Simulation summary

PET-MAD, anharmonic (SCPH), at 300 K, on a structure that the potential relaxed and DFT didn't gives ZnAl2SnAs4 (space group I-4, no. 82) (temperature: 300) a volume at 300 K from SCPH with a machine-learned potential of 24.22 Å³/atom and a MLP-based SCPH phonon entropy Sph at 300 K of 249.6 J/(mol K).
PBEsol predicts that ordered KLiTe0.75S0.25 (space group I4mm, no. 107) has a ⟨ε∞⟩ of 4.406, a direction-averaged CLTE at 300 K of 31.50 ppm/K, a thermodynamic Grüneisen parameter γth at 300 K of 1.381, a heat capacity at constant pressure (300 K) of 72.57 J/(mol K), a S at 298.15 K of 109.47 J/(mol K) and a n_avg (long-wavelength limit, mean over directions) of 2.099.
In experiments on Ta (Im-3m), the linear thermal expansion coefficient is 6.5 10⁻⁶/K (at STP), the Grüneisen parameter is 1.75 (from cV/beta extrapolated to 0 K), the heat capacity is 25.36 J/(mol K) (bcc, 298 K) and the standard entropy is 41.5 J/(mol K) (298.15 K, evaluated compilation). PBEsol predicts that tantalum (Ta) (space group Im-3m, no. 229) has a direction-averaged CLTE at 300 K of 6.555 ppm/K, a thermodynamic Grüneisen parameter γth at 300 K of 1.752, a heat capacity at constant pressure (300 K) of 25.42 J/(mol K) and a S at 298.15 K of 41.25 J/(mol K).
When CrO2 (P42/mnm) is measured, the Sommerfeld coefficient is 2.499 mJ/(mol K²) (fit including T^3/2 magnon term, specific heat). PBEsol+DMFT at 600 K, paramagnetic gives chromium dioxide (space group Pnma, no. 62) a correlation-induced mass enhancement calculated with DMFT of 4.8, an electronic specific heat coefficient γ per formula unit from dynamical mean-field theory of 30.2 mJ/(mol K²), a maximum DMFT instantaneous local moment √⟨m_z²⟩ of 2.35 μ_B, a largest long-time local moment (z component, paramagnetic DMFT) of 1.9 μ_B and a DMFT-calculated electronic gap of the paramagnet of 0.0 eV.
PET-OMat, anharmonic (SCPH), at 300 K, on a structure that the potential relaxed and DFT didn't predicts that HgSc2S4 (space group Fd-3m, no. 227) (temperature: 300) has a volume at 300 K from SCPH with a machine-learned potential of 23.11 Å³/atom and a MLP-based SCPH phonon entropy Sph at 300 K of 220.5 J/(mol K).
Experiment gives HfC (Fm-3m) a linear thermal expansion coefficient of 6.59 10⁻⁶/K (fcc), a heat capacity of 38.2 J/(mol K) and a standard entropy of 39.5 J/(mol K) (cubic, 298 K). PBEsol predicts that rock-salt hafnium carbide (HfC) has a direction-averaged CLTE at 300 K of 5.272 ppm/K, a thermodynamic Grüneisen parameter γth at 300 K of 1.578, a heat capacity at constant pressure (300 K) of 37.92 J/(mol K) and a S at 298.15 K of 39.16 J/(mol K).
harmonic phonons in HSE06 (as a correction to r²SCAN's) gives silver aluminum sulfide (AgAlS2) (space group P3m1, no. 156) an upper-to-lower edge frequency ratio of the lowest phonon band gap (HSE06, 1 if no gap) of 1.00, a vibrational zero-point energy (ZPE) with the HSE06 hybrid functional of 39.8 meV/atom, a HSE06 vibrational entropy S_vib at 298 K of 132.8 J/(mol K) and an isochoric phonon heat capacity at 298 K (harmonic, HSE06 hybrid functional) of 89.2 J/(mol K).
a learned potential, quasi-harmonic to first order, at constant pressure, on a structure that the potential relaxed and DFT didn't predicts that Ho2TcIn (space group Fm-3m, no. 225) has a constant-pressure heat capacity at 300 K from a machine-learning potential of 98.8 J/(mol K).
PET-OMAD, quasi-harmonic to first order, at constant pressure, on a structure that the potential relaxed and DFT didn't predicts that Cs6GaBi3 (space group P2_1/m, no. 11) has a constant-pressure heat capacity at 300 K from a machine-learning potential of 263 J/(mol K).
As measured, AlSb (F-43m) has a linear thermal expansion coefficient of 4.4 10⁻⁶/K (polycrystal, 293 K, provisional evaluated values), a Grüneisen parameter of 0.6 (high-temperature value, thermal expansion), a heat capacity of 11.07 cal/(mol K) (298 K) and a standard entropy of 63 J/(mol K) (zincblende, 298 K). PBEsol gives aluminum antimonide (AlSb) a direction-averaged CLTE at 300 K of 3.949 ppm/K, a thermodynamic Grüneisen parameter γth at 300 K of 0.495, a heat capacity at constant pressure (300 K) of 45.64 J/(mol K) and a S at 298.15 K of 66.56 J/(mol K).
PBEsol, harmonic predicts that Cu2MgS2 (space group P-3m1, no. 164) has an ω_upper/ω_lower for the first phonon band gap (PBEsol, 1 if none) of 1, a PBEsol zero-point energy of 33.3 meV/atom and a phonon entropy at 298 K calculated with the PBEsol functional of 164.0 J/(mol K).
a learned potential, quasi-harmonic to first order, at constant pressure, on a structure that the potential relaxed and DFT didn't gives K2Na7Lu3Si6O21 (space group P6_3/m, no. 176) a constant-pressure heat capacity at 300 K from a machine-learning potential of 718 J/(mol K).
PBEsol predicts that CuPt (space group P-6m2, no. 187) has a lowest Γ-point phonon frequency excluding acoustic modes (imaginary reported as negative) of 94.44 1/cm, a direction-averaged CLTE at 300 K of 10.40 ppm/K, a CTE perpendicular to c at 300 K of 8.794 ppm/K, a c-axis coefficient of thermal expansion (CTE) at 300 K of 13.62 ppm/K, a thermodynamic Grüneisen parameter γth at 300 K of 2.359 and a heat capacity at constant pressure (300 K) of 49.52 J/(mol K).
r²SCAN, harmonic, at constant volume predicts that LiPtH2 (space group P4/mmm, no. 123) (element: H) has an isochoric heat capacity at 298 K from r2SCAN harmonic lattice dynamics of 64.0 J/(mol K).
r²SCAN+rVV10, harmonic, at constant volume gives PbGeF8 (space group C2/m, no. 12) an isochoric heat capacity at 298 K from r2SCAN harmonic lattice dynamics of 203 J/(mol K).
PET-OMat, harmonic (on a structure that the potential relaxed and DFT didn't) gives double perovskite Ba2CoMoO6 (element: Mo) a first phononic band gap edge ratio from a machine-learned interatomic potential (upper/lower, 1 when there is no gap) of 1.1, a zero-point vibrational energy (ZPVE) from a machine-learning interatomic potential of 53.3 meV/atom, a vibrational entropy at 298 K from a machine-learning potential of 242 J/(mol K), a harmonic heat capacity at 298 K by a learned potential of 207 J/(mol K), a centroid of the Mo partial VDOS from a machine-learned force field (MLFF) of 261 1/cm and a single-axis rms vibrational amplitude of molybdenum at 298 K with a machine learning interatomic potential of 0.060 Å.
r²SCAN, quasi-harmonic to first order, at constant pressure predicts that Al3VO7 (space group R3m, no. 160) has a heat capacity at constant pressure at 300 K (r2SCAN) of 185 J/(mol K).
PBEsol predicts that In2GaN3 (space group I-4m2) has a lowest Γ-point phonon frequency excluding acoustic modes (imaginary reported as negative) of 101.6 1/cm, a direction-averaged CLTE at 300 K of 4.098 ppm/K, a thermodynamic Grüneisen parameter γth at 300 K of 0.809, a heat capacity at constant pressure (300 K) of 115.02 J/(mol K) and a S at 298.15 K of 125.34 J/(mol K).
PBEsol predicts that GaBAs2 (space group P-4m2) has a S at 298.15 K of 99.40 J/(mol K).
r²SCAN+rVV10, harmonic gives ordered CaSe0.25S0.75 (space group Cmmm, no. 65) a band-edge frequency ratio f_upper/f_lower of the first phononic bandgap calculated with r2SCAN (1 if no gap exists) of 1, an E_ZPE (r2SCAN) of 35.6 meV/atom and a lattice vibrational entropy (r2SCAN, T = 298 K) of 58.4 J/(mol K).
PBEsol predicts that LaRu3B2 (space group P6/mmm, no. 191) has a direction-averaged CLTE at 300 K of 8.365 ppm/K, a thermodynamic Grüneisen parameter γth at 300 K of 2.129, a heat capacity at constant pressure (300 K) of 132.18 J/(mol K) and a S at 298.15 K of 165.96 J/(mol K).
Experiment gives InF3 (R-3c) a standard entropy of 110 J/(mol K) (298 K). PBEsol gives InF3 (space group R-3c) a S at 298.15 K of 109.68 J/(mol K).
a learned potential, harmonic, at constant volume, on a structure that the potential relaxed and DFT didn't gives Sc2WO6 (space group P2_12_12_1, no. 19) a harmonic heat capacity at 298 K by a learned potential of 164.7 J/(mol K).
r²SCAN+rVV10, harmonic, at constant volume gives YCo2Si2 (space group I4/mmm) (element: Y) an isochoric heat capacity at 298 K from r2SCAN harmonic lattice dynamics of 107.0 J/(mol K).